First ionization energy
- Cd: 8.99 eV
- Cs: 3.89 eV